Simulation summary

Cd1 O6 Sr2 Te1 (space group Fm-3m) by r²SCAN+rVV10 → calculated direct gap E_g,dir 2.279 eV [observed: Cd1 O6 Sr2 Te1 (P21/c): band gap 3.8 eV (powder, diffuse reflectance)]